Calculated properties

* Tl3Pb2NbS6 (space group C2/m, #12): r2SCAN+rVV10 energy spacing of the two uppermost valence bands 0.42 eV
* Sc2RuSn (space group P4/mmm, #123): r²SCAN reflectance at 450 nm 49 %, reflectance at 550 nm 51 %, reflectance at 633 nm 57 %, reflectance at 650 nm 58 %
* Y2PoO2 (space group I4/mmm, #139): HSE calculated energy band gap 1.22 eV
* Na2MgGeS4 (space group I-4, #82): r2SCAN shifted to the HSE06 gap E_onset (direct absorption, α = 1/μm) 4.08 eV, calculated offset of the absorption onset above the band gap 0.08 eV, E_onset (direct absorption, α = 10/μm) 4.38 eV, direct optical absorption coefficient α at λ = 589 nm 0.00 per μm, maximum theoretical PV efficiency for a 0.5-micrometer-thick absorber (direct absorption only) 0.0 %
* ScTi3Co3Pd9 (space group R-3m): r²SCAN bulk modulus K 180 GPa
* Y3AgGa (space group Cmcm): r²SCAN elastic constant C44 41.6 GPa, elastic constant C55 31.5 GPa, elastic constant C66 43.1 GPa
* Rb3MnSc3S8 (space group R-3m, #166): r2SCAN+rVV10 shifted to the HSE06 gap long-wavelength limit of the optical refractive index n_∞ 2.49, high-frequency dielectric constant 6.22, optical constant n at 589 nm 2.65, Δn (long-wavelength limit) 0.304, birefringence value (Δn) at λ = 589 nm 0.398, E_onset (direct absorption, α = 1/μm) 1.51 eV
* Y2FeIn (space group P4/mmm, #123): r²SCAN V_zz(Y) 0.96 ×10²¹ V/m², η_Q(Y) 0.00, V_zz(Fe) -6.21 ×10²¹ V/m², η_Q(Fe) 0.00, V_zz(In) -10.3 ×10²¹ V/m², η_Q(In) 0.00
* Ba2Cu2O3 (space group C2/m, #12), electrons: HSE06 with spin–orbit coupling thermoelectric power at 600 K and a carrier density of 1e+18 cm⁻³ -753 uV/K, thermoelectric power at 600 K and a carrier density of 1e+19 cm⁻³ -555 uV/K, thermoelectric power at 600 K and a carrier density of 1e+20 cm⁻³ -361 uV/K, thermoelectric power at 600 K and a carrier density of 1e+21 cm⁻³ -177 uV/K
* D022 VNi3 (space group I4/mmm, #139): SevenNet-l3i5 (machine-learned potential) mean atomic volume 11.1 Å^3/atom [experiment: volume 11.14 Å³/atom (diffraction)]
* Bi2NiCoO6 (space group P21/c): r²SCAN mean atomic volume 11.2 Å^3/atom
* V6(P3O10)(P2O7)2 (space group P21/m): r2SCAN+U d_NN(P–O) 1.49 angstrom, d_NN(V–O) 2.02 angstrom
* Ba4PtTi2O10 (space group Cmce, #64), vacancy on the Pt sublattice: r2SCAN with HSE06 band edges (remark: further charges may be stable) emission FWHM at room temperature for electron capture in charge state -3 0.59 eV
* rubidium trisulfide (space group Cmc21, #36): r2SCAN and r2SCAN+rVV10 (remark: signs depend on the cell's orientation) ionic Pockels tensor component r33^ion -0.03 pm/V, ionic Pockels tensor component r51^ion 0.51 pm/V, ionic Pockels tensor component r13^ion 0.31 pm/V, ionic Pockels tensor component r42^ion 0.52 pm/V, ionic Pockels tensor component r23^ion 0.09 pm/V
* CuHgInTe3 (space group Cm): HSE mean atomic volume 32.1 Å^3/atom
* RbCaScCl6 (space group P-31c): r2SCAN+rVV10 shifted to the HSE06 gap E_onset (direct absorption, α = 1/μm) 5.92 eV, calculated offset of the absorption onset above the band gap 0.01 eV, E_onset (direct absorption, α = 10/μm) 5.94 eV, direct optical absorption coefficient α at λ = 589 nm 0.00 per μm, maximum theoretical PV efficiency for a 0.5-micrometer-thick absorber (direct absorption only) 0.0 %
* TiFe2Al5 (space group I4/mmm, #139): r²SCAN volume-normalized absorption cross section of a small nanosphere in water (400–700 nm) 13 μm²/μm³, volume-normalized absorption cross section of a small nanosphere in water (700–1350 nm) 4.4 μm²/μm³
* gallium tantalate(111) slab (space group C2/m, #12), outermost layer O, subsurface TaO and Ga: r²SCAN surface formation energy 0.67 J/m^2
* ordered Si0.5Ge0.5 (space group F-43m, #216), diffusion of interstitial H, ordered zinc-blende, +1 charge state: HSE three-dimensional migration energy 0.63 eV
* ZnC2N2S2 (space group C2/c, #15): r²SCAN calculated direct band gap 2.736 eV
* Lu2Cu2SrPbS6 (space group Amm2, #38), on the lattice of Lu2Cu2SrPbSe6: r2SCAN+rVV10 calculated direct band gap 1.867 eV
* Zr3TaSe8, neutral vacancy on the Zr sublattice (site 2 of 2) in a sheet, 36-atom cell, from the pure elements: r2SCAN+D3(BJ) defect formation enthalpy ΔH_f 6.27 eV
* ordered Cs0.5Rb1.5AgAs (space group Pm, #6): HSE calculated direct band gap 1.66 eV, calculated band gap including spin-orbit coupling 1.66 eV
* Ca7NbSi4O17F (space group Pc, #7): r²SCAN static relative permittivity 11.4
* a-Al2O3/W3Ir interface: r2SCAN with HSE06 band edges (remark: a learned potential made the glass; doubtful) E_F − E_v at the interface 4.155 eV
* LaBiS (space group I4/mmm): r2SCAN+rVV10 real dielectric function ε_1(633 nm) 3.3, imaginary relative permittivity (2nk) at 633 nm 5.2
* cesium fluorosulfite (space group Pnma, #62): AMSET without the carriers' screening of phonons (r2SCAN's bands fitted to HSE06's, with spin-orbit coupling) AMSET electron drift mobility at T = 600 K 0.0 cm² V⁻¹ s⁻¹, peak n-type thermoelectric power factor S²σ at 600 K from AMSET 0.1 μW/(cm K²), S (AMSET, n_e = 10¹⁹ cm⁻³, T = 600 K) -563 uV/K, maximum figure of merit zT under electron doping at 600 K using an assumed lattice thermal conductivity 0.01, second-best-axis μ_n at 600 K computed with AMSET 0.0 cm² V⁻¹ s⁻¹, electron POP scattering rate at 600 K (undoped crystal) 3572.1 per ps
* MgSO4·5H2O (space group P-1, #2): r2SCAN+rVV10 shifted to the HSE06 gap E_onset (direct absorption, α = 1/μm) 8.20 eV, calculated offset of the absorption onset above the band gap 1.10 eV, E_onset (direct absorption, α = 10/μm) 9.12 eV, direct optical absorption coefficient α at λ = 589 nm 0.00 per μm, maximum theoretical PV efficiency for a 0.5-micrometer-thick absorber (direct absorption only) 0.0 %
* SnSi6C (space group P3m1, #156): PET-OMat-S (machine-learned potential) minimum optical phonon frequency ω_min at the Γ point (imaginary modes negative) 64.21 1/cm
* Mg3Au2Zn4 (space group C2/m, #12), substitutional Cd impurity at the Zn site (next to 2 Au, 6 Mg and 2 Zn), 1 in 16: r²SCAN ΔE_sub 0.21 eV
* NiIr2Se4 (space group C2/m, #12): PBEsol+DMFT at 600 K with a fixed double counting magnetic-ion contribution to the states at the poorer edge of the DMFT gap (0 if there is no gap or a wide band sets it) 0.00 %
* CoPd2Ag (space group R-3m, #166): r²SCAN magnetization M 0.62 Bohr magnetons per atom